DFT results

Fe6CoPt2Ni3 (space group P4mm, no. 99)
functional: PBEsol
DOS within ~0.4 eV of EF: 0.908 states/eV per atom
spin polarization around the Fermi energy: -48.86 %
maximum site-projected spin moment: 2.765 μB

CsIn3 (space group I-4m2, no. 119), ε_[001] = -1%, uniaxial
functional: HSE06
length of lattice vector a: 7.174 Å
length of lattice vector c: 16.78 Å
density: 5.508 g/cm3
mean distance to the closest neighbouring atom: 3.179 Å
minimum first-shell distance around Cs: 3.986 Å
longest Cs–neighbour distance in the first coordination sphere: 4.652 Å
measured: unstrained CsIn3 (I-4m2): a = 7.047, c = 16.803 Å (diffraction)

CaAu2Ga2 (space group P4/nmm, no. 129)
functional: r2SCAN
calcium electric field gradient (Vzz): 0.83 ×10²¹ V/m²
asymmetry parameter of the electric field gradient at Ca: 0.00
size of the Ca NMR quadrupolar coupling CQ: 0.820 MHz
highest NQR transition frequency for Ca: 0.176 MHz

ScPd8Te2 (space group Immm, no. 71)
functional: r2SCAN
V/N: 17.2 Å³/atom

Ir2PtNi (space group I-4m2), +1.5% biaxial strain in the (001) plane
functional: HSEsol
lowest zone-center optical phonon frequency (negative if imaginary): 145.7 1/cm

Ti3Te2Se (space group R32, no. 155), at the lattice parameters of Zr3Te2Se
functional: PET-OMat-S (machine-learned potential)
remark: without LO-TO splitting
highest Γ-point phonon frequency: 211 1/cm

La2RhAgAu (space group P21/m, no. 11)
functional: r2SCAN
optical reflectivity R at 450 nm: 49 %
optical reflectivity R at 550 nm: 48 %
optical reflectivity R at 633 nm: 50 %
optical reflectivity R at 650 nm: 51 %

Fm-3m KF(100) on Fm-3m AgCl(100)
functional: r2SCAN+rVV10
work of separation per unit area: 0.498 J m-2
shortest film–substrate distance: 2.64 Å
interface dipole Δ: -2.33 eV

germanium, S_Ge center
functional: r2SCAN with HSE06 band edges
remark: further charges may be stable
charge-state transition level (+2/+1) referenced to the VBM: 0.06 eV
charge-state transition level (+2/+1) under the CBM: 0.70 eV
charge-state transition level (+1/0) referenced to the VBM: 0.43 eV
charge-state transition level (+1/0) under the CBM: 0.33 eV
charge-state transition level (0/-2) referenced to the VBM: 0.76 eV
charge-state transition level (0/-2) under the CBM: 0.00 eV
measured: Ge (Fd-3m): defect level below the conduction band 590 meV (for S, double donor, singly ionised state D+ (+/++), substitutional), defect level below the conduction band 280 meV (for S, double donor, neutral state D0 (0/+), substitutional), defect level below the conduction band 0.3 eV (for S, donor (+/0), substitutional)

Mo8O15N (space group P-1, no. 2)
functional: r2SCAN
V/N: 11.0 Å³/atom

strontium metasilicate (space group P212121, no. 19)
functional: r2SCAN
ΔHf: -3.23 eV atom⁻¹
measured: SrSiO3 (C2/c): formation enthalpy -371.2 kcal/mol, or -3.219 eV/atom (single crystal, 298 K)

AgMg2AlTe4 (space group I-42m, no. 121), (1 1 0) slab, terminated by AgAlTe2 over Te, from the bulk band edges
functional: HSE06
surface IP: 6.05 eV